DFT results

Experiment gives MnS (Fm-3m) an electronic permittivity of 6.2 (α) and a refractive index of 2.71 (alabandite, at 671 nm). Calculations on alpha-MnS [Fm-3m] with HSE06 yield an ε∞ of 7.02, a n of 2.65, a birefringence Δn of 0.000, a reflectivity below the band gap of 0.204 and an electronic contribution to the polarizability of 5.50 Å³ per formula unit.
When LiGaO2 (Pna21) is measured, the electronic permittivity is 2.9 (along b, spectroscopic ellipsometry) and the refractive index is 1.7791 (single crystal, at 500 nm, greatest principal value). With r2SCAN, we obtain for LiGaO2 [Pna21] an ε∞ of 3.11, a lattice contribution to the permittivity ε_latt of 3.53, a n of 1.76, a birefringence Δn of 0.032, a reflectivity below the band gap of 0.076 and an electronic contribution to the polarizability of 4.23 Å³ per formula unit.
With HSE06, we obtain for HfTaMoO6 [P-31c] an ε∞ of 4.94, a n of 2.22, a birefringence Δn of 0.149, a reflectivity below the band gap of 0.144 and an electronic contribution to the polarizability of 14.7 Å³ per formula unit.
With r2SCAN+rVV10 shifted to the HSE06 gap, we obtain for Cs2PtI2Cl4 [I4/mmm] an ε∞ of 20.1, a zero-frequency electronic birefringence Δn(0) of 5.127, a birefringence at a wavelength of 589 nm of 1.739, an E_onset (direct absorption, α = 1/μm) of 0.80 eV and a calculated excess of the optical onset over the energy gap of 0.20 eV.
Calculations on Ba3Bi2(PO4)4 [C2/c] with r2SCAN yield an ε∞ of 3.24, a lattice contribution to the permittivity ε_latt of 12.5, a n of 1.80, a birefringence Δn of 0.100, a reflectivity below the band gap of 0.082 and an electronic contribution to the polarizability of 37.8 Å³ per formula unit.
With r2SCAN+U and HSE06, we obtain for Zn3CoAl8O16 [P-4m2] an ε∞ of 3.18, a lattice contribution to the permittivity ε_latt of 5.39, a n of 1.78, a birefringence Δn of 0.000, a reflectivity below the band gap of 0.079 and an electronic contribution to the polarizability of 26.6 Å³ per formula unit.
Calculations on C6H3Li2N3O7 [P21] with r2SCAN and r2SCAN+rVV10 yield an ε∞ of 2.64, a lattice contribution to the permittivity ε_latt of 2.40, a n of 1.62, a birefringence Δn of 0.241, a reflectivity below the band gap of 0.057 and an electronic contribution to the polarizability of 18.0 Å³ per formula unit.
Calculations on K3AsS3 [P213] with HSE06 yield an ε∞ of 3.40, a n of 1.84, a birefringence Δn of 0.000, a reflectivity below the band gap of 0.088 and an electronic contribution to the polarizability of 21.3 Å³ per formula unit.
Calculations on InNbO3 [R-3] with r2SCAN yield an ε∞ of 5.71, a lattice contribution to the permittivity ε_latt of 17.3, a n of 2.39, a birefringence Δn of 0.168, a reflectivity below the band gap of 0.168 and an electronic contribution to the polarizability of 12.9 Å³ per formula unit.
With HSE06, we obtain for Sr3CoRuO6 [C2/c] an ε∞ of 4.32, a n of 2.08, a birefringence Δn of 0.189, a reflectivity below the band gap of 0.123 and an electronic contribution to the polarizability of 18.7 Å³ per formula unit.
With r2SCAN+U and HSE06, we obtain for MgFeGa4O8 [Cm] an ε∞ of 3.64, a lattice contribution to the permittivity ε_latt of 6.98, a n of 1.91, a birefringence Δn of 0.003, a reflectivity below the band gap of 0.098 and an electronic contribution to the polarizability of 16.3 Å³ per formula unit.
Calculations on CdSeO3 [Pnma] with HSE06 yield an ε∞ of 3.68, a n of 1.92, a birefringence Δn of 0.117, a reflectivity below the band gap of 0.099 and an electronic contribution to the polarizability of 7.67 Å³ per formula unit.
With HSE06, we obtain for Be3(PO4)2·2H2O [C2/c] an ε∞ of 2.39, a n of 1.55, a birefringence Δn of 0.014, a reflectivity below the band gap of 0.046 and an electronic contribution to the polarizability of 13.1 Å³ per formula unit.
Calculations on BaV2O6 [C2/m] with r2SCAN yield an ε∞ of 3.55, a lattice contribution to the permittivity ε_latt of 10.4, a n of 1.88, a birefringence Δn of 0.187, a reflectivity below the band gap of 0.094 and an electronic contribution to the polarizability of 16.6 Å³ per formula unit.
Calculations on YCrIrO6 [P-31c] with r2SCAN+U and HSE06 yield an ε∞ of 7.28, a lattice contribution to the permittivity ε_latt of 13.5, a n of 2.70, a birefringence Δn of 0.559, a reflectivity below the band gap of 0.211 and an electronic contribution to the polarizability of 17.5 Å³ per formula unit.
Calculations on Ca2CrVO7 [Cm] with r2SCAN+U and HSE06 yield an ε∞ of 3.44, a lattice contribution to the permittivity ε_latt of 6.12, a n of 1.85, a birefringence Δn of 0.082, a reflectivity below the band gap of 0.090 and an electronic contribution to the polarizability of 17.2 Å³ per formula unit.
Experimentally, BaSnO3 (Pm-3m) has an electronic permittivity of 4.3 (cubic perovskite, single crystal, 300 K, spectroscopic ellipsometry) and a refractive index of 2.07. With r2SCAN, we obtain for cubic BaSnO3 [Pm-3m] an ε∞ of 4.35, a lattice contribution to the permittivity ε_latt of 14.0, a n of 2.09, a birefringence Δn of 0.000, a reflectivity below the band gap of 0.124 and an electronic contribution to the polarizability of 8.88 Å³ per formula unit.
With HSE06, we obtain for Ru2ZrSi [Fm-3m] an ε∞ of 21.2, a n of 4.61, a birefringence Δn of 0.000, a reflectivity below the band gap of 0.414 and an electronic contribution to the polarizability of 12.2 Å³ per formula unit.
Calculations on BeAlBS4 [I-4] with r2SCAN yield an ε∞ of 5.12, a lowest zone-centre optical mode frequency of 175 cm⁻¹, a highest zone-centre vibrational frequency including the LO shift of 699 cm⁻¹ and an average polar-mode frequency ⟨ω⟩ of 355 cm⁻¹.
Calculations on Bi4MgO8 [P1] with r2SCAN yield an ε∞ of 5.92, a lattice contribution to the permittivity ε_latt of 17.4, a n of 2.43, a birefringence Δn of 0.265, a reflectivity below the band gap of 0.174 and an electronic contribution to the polarizability of 30.0 Å³ per formula unit.
Experiment gives K2Pt(NO2)3Cl3 (phase not stated) a refractive index of 1.791 (single crystal, middle principal value, isomer with all NO2 trans to Cl). Calculations on K2Pt(NO2)3Cl3 [P21/m] with r2SCAN yield an ε∞ of 2.98, a n of 1.73, a birefringence Δn of 0.079, a reflectivity below the band gap of 0.071, an electronic contribution to the polarizability of 25.5 Å³ per formula unit and a wavenumber of the highest-lying longitudinal polar phonon of 1595 cm⁻¹.
As measured, V2O5 (Pmmn) has an electronic permittivity of 4. With r2SCAN, we obtain for V2O5 [P4/n] an ε∞ of 5.37, a minimum optical vibrational frequency of 96 cm⁻¹, a highest zone-centre vibrational frequency including the LO shift of 1069 cm⁻¹, a largest principal refractive index of 2.47 and a largest principal Born effective charge of V of 8.08 e.
Calculations on PbZr3O4F6 [Fm-3m] with HSE06 yield an ε∞ of 3.77, a n of 1.94, a birefringence Δn of 0.000, a reflectivity below the band gap of 0.102 and an electronic contribution to the polarizability of 18.8 Å³ per formula unit.
With HSE06, we obtain for Zn4V2O9 [P-3c1] an ε∞ of 5.29, a n of 2.30, a birefringence Δn of 0.114, a reflectivity below the band gap of 0.155 and an electronic contribution to the polarizability of 21.2 Å³ per formula unit.
With HSE06, we obtain for ZnSb2F12 [P-1] an ε∞ of 2.16, a n of 1.47, a birefringence Δn of 0.003, a reflectivity below the band gap of 0.036 and an electronic contribution to the polarizability of 12.8 Å³ per formula unit.
Measurements on TlMnCl3 (G0, cubic perovskite, Pm-3m) find a refractive index of 1.9459 (at 577 nm, 337 K). Calculations on TlMnCl3 [Pnma] with r2SCAN+U and HSE06 yield an ε∞ of 3.70, a lattice contribution to the permittivity ε_latt of 14.7, a n of 1.92, a birefringence Δn of 0.010, a reflectivity below the band gap of 0.100 and an electronic contribution to the polarizability of 14.3 Å³ per formula unit.
With HSE06, we obtain for BiSiF7 [P21] an ε∞ of 2.36, a n of 1.54, a birefringence Δn of 0.015, a reflectivity below the band gap of 0.045 and an electronic contribution to the polarizability of 8.82 Å³ per formula unit.
Calculations on SrAg2O4 [I41/a] with r2SCAN yield an ε∞ of 7.00, a lattice contribution to the permittivity ε_latt of 3.72, a n of 2.65, a birefringence Δn of 0.563, a reflectivity below the band gap of 0.204 and an electronic contribution to the polarizability of 15.3 Å³ per formula unit.
Calculations on La2YSbO7 [Imma] with HSE06 yield an ε∞ of 3.84, a n of 1.96, a birefringence Δn of 0.016, a reflectivity below the band gap of 0.105 and an electronic contribution to the polarizability of 18.7 Å³ per formula unit.
With HSE06, we obtain for Si2(CN2)N2 [Aea2] an ε∞ of 3.28, a n of 1.81, a birefringence Δn of 0.393, a reflectivity below the band gap of 0.083 and an electronic contribution to the polarizability of 9.51 Å³ per formula unit.
Calculations on Ba2RuO5 [I4mm] with HSE06 yield an ε∞ of 3.62, a n of 1.90, a birefringence Δn of 0.082, a reflectivity below the band gap of 0.097 and an electronic contribution to the polarizability of 15.5 Å³ per formula unit.
Calculations on Ba3CaGe2O8 [P-3m1] with HSE06 yield an ε∞ of 3.28, a n of 1.81, a birefringence Δn of 0.070, a reflectivity below the band gap of 0.083 and an electronic contribution to the polarizability of 23.3 Å³ per formula unit.